Calculated properties

| Crystal | Space group | Case | Functional | Remark | Result | experiment |
|---|---|---|---|---|---|---|
| Al₅Pd | #140 | - | DFT-r2SCAN | - | mean Bader basin volume (Pd) 32.9 Å³; mean Bader basin volume (Al) 13.6 Å³ | - |
| HfBi₂MgO₆ | #146 | - | DFT-PBEsol | doubtful | hole mass (harmonic mean over directions) 2.552 m_e | - |
| orthorhombic Cr₇C₃ | - | - | MACE-MPA-0 (a learned potential that was trained on PBE), at its own relaxed structure and not DFT's | - | volume 9.3 Å³/atom | volume = 9.63 Å³/atom (diffraction) |
| MgCu₂K₂Cl₆ | #12 | - | r2SCAN+rVV10 shifted to the HSE06 gap | - | refractive index at 589 nm (at 9° from c) 1.74; refractive index at 589 nm (along b) 1.76; refractive index at 589 nm (nearly perpendicular to the bc plane) 1.78 | - |
| Ga₂MoHf | #62 | - | DFT-r2SCAN | - | interband ε2 (3 eV) 21; interband ε2 (5 eV) 12 | - |
| Ga₂Pd₇Ca₃ | #166 | - | DFT-r2SCAN | - | field gradient Vzz (Ga) -9.18 ×10²¹ V/m²; field gradient's asymmetry (Ga) 0.00; quadrupole coupling size (Ga) 38.0 MHz; highest NQR line (Ga) 19.0 MHz | - |
| Rb2Ho2HfS6 | C2/m | - | r2SCAN+rVV10 | - | mean electron effective mass 0.67 m_e | - |
| Nd3Ti3O8Se2 | P21/m | - | r2SCAN+U | - | electrons per atom (filled shells, Se 4p) 4.7; band centre from the valence band top (filled shells, Se 4p) -2.45 eV | - |
| Cd₂NiY₃ | #164 | - | rev-vdW-DF2 | - | density of states within about 0.2 eV of the Fermi level 0.679 states/eV per atom | - |
| Cu2VO4(OH) | P212121 | - | DFT-HSE06 | - | theoretical band gap 3.33 eV | - |
| Na2AgRhF8 | Cmmm | - | DFT-r2SCAN | - | hole mass (along c) 2.0 m_e; hole mass (along a) 18 m_e | - |
| InCaTl₂Cl₅ | #36 | - | r2SCAN+rVV10 | - | formation energy -1.64 eV/atom | - |
| Cu₅Sc₆Si | #65 | - | DFT-r2SCAN | - | shear modulus 47.7 GPa; Young's modulus 123 GPa; Poisson ratio 0.29; density 4.99 g/cm³; hydrostatic bulk modulus 95.6 GPa; universal anisotropy index 0.44 | - |
| Al₂MgS₄ | #62 | point defect N_S, Wyckoff position 4c at (0.42, 0.25, 0.29), growth conditions giving the defect its lowest formation energy | r2SCAN with HSE06 band edges | further charges may be stable | formation energy with Fermi level at valence band top (charge 0) 2.58 eV; formation energy with Fermi level at valence band top (charge -1) 3.53 eV | - |
| Al₃KRb₂F₁₂ | #166 | - | DFT-r2SCAN | - | distance to the next valence band 0.00 eV | - |
| PbGe₄O₉ | #5 | +3.6% uniaxial strain parallel to [100] | GW (G0W0@r2SCAN) | doubtful: the k-points may have missed a band edge, or a crossing of bands | theoretical band gap 5.46 eV | - |
| ZnCu₂SiTe₂S₂ | #5 | point defect Li_Zn | r2SCAN with HSE06 band edges | - | transition level above valence band (0/-1) 0.08 eV; transition level below conduction band (0/-1) 1.70 eV | - |
| CuNiCo | #156 | P = 8 GPa | DFT (LDA) | - | net magnetic moment 0.64 μB/atom | - |
| VCu₃Se₄ | #215 | vanadium on the Cu site | r2SCAN with HSE06 band edges | further charges may be stable | zero phonon line (electron capture at charge +1) 1.03 eV; relaxation energy (electron capture at charge +1) 0.08 eV; emission peak if radiative (electron capture at charge +1) 0.95 eV; emission width at 300 K (electron capture at charge +1) 0.15 eV | - |
| RuPd8 | I4/mmm | - | DFT-r2SCAN | - | mean Bader charge (Ru) 0.47 e; mean Bader charge (Pd) -0.06 e | - |
| InPt₂Zr₂Sb | #122 | electron carriers | r2SCAN + spin-orbit coupling | The undoped crystal's own electrons and holes change the coefficient by 10 μV/K or more up to 10¹⁸ per cm³ at 900 K, and the second set's often at heavier doping and lower temperature too. Those values hang on the gap, and on giving electrons and holes the same relaxation time. HSE06 gives these bands a gap of 1.16 eV | Seebeck coefficient at 300 K (doping 1e+18 per cm³) -610 μV/K; Seebeck coefficient at 300 K (doping 1e+19 per cm³) -412 μV/K; Seebeck coefficient at 300 K (doping 1e+20 per cm³) -216 μV/K; Seebeck coefficient at 300 K (doping 1e+21 per cm³) -55 μV/K | - |
| VInO₄-III | - | - | M05-2X | - | theoretical band gap 8.30 eV | - |
| Ca₃As₂ | #164 | - | r2SCAN+rVV10 | - | energy above hull 22 meV/atom; cohesive energy 3.91 eV/atom; density 3.21 g/cm³ | Ca3As2 (phase not stated): density = 3.031 g/cm³ (298 K) |
| ordered Hg₀.₅Zn₀.₅Se | #154 | - | HSE06+D3 | - | theoretical band gap 1.60 eV | - |
| InCuSc₂ | #123 | - | PET-MAD-S 1.6 (machine-learned potential) | - | elastic constant C44 53.94 GPa; Poisson's ratio (Hill average) 0.278; longitudinal speed of sound in a polycrystal 4.753 km/s; transverse speed of sound in a polycrystal 2.635 km/s; elastic Debye temperature 324.5 K | - |
| Gd2Ge2O7 | Fd-3m | - | DFT-r2SCAN | - | shear modulus 116 GPa; Young's modulus 295 GPa; Poisson ratio 0.27; density 7.58 g/cm³; hydrostatic bulk modulus 210 GPa; universal anisotropy index 0.00 | Gd2Ge2O7 (phase not stated): density = 6.7 g/cm³ |
| cubic PtK₂Br₆ | #225 | - | r2SCAN + spin-orbit coupling | - | r2SCAN gap with the coupling 1.20 eV | - |
| MoLa₃O₆ | #148 | - | a test of r2SCAN+U's magnetic order (no splitting calculated) | not an altermagnet | mean altermagnetic splitting in HSE06 0.000 eV | - |
| BeCdS₂ | #33 | point defect In_Cd | r2SCAN with HSE06 band edges | - | unpaired electrons (charge +1) 0.00; unpaired electrons (charge 0) 1; unpaired electrons (charge -1) 0.00 | - |
| MgZnSeTe | Pmm2 | - | LAK | - | theoretical smallest direct gap 2.056 eV | - |
| P21/m Nb2Se3(10-1) on Aea2 Si2CN4(100) | - | - | r2SCAN+rVV10 with HSE06 band edges | this method failed a lab check: a barrier's change between two metals on one substrate | electron barrier 3.69 eV; hole barrier 2.08 eV | - |
| CaNi4O8 | R-3m | - | DFT-r2SCAN | - | lowest optical phonon at the zone centre (negative if imaginary) 144.7 cm⁻¹ | - |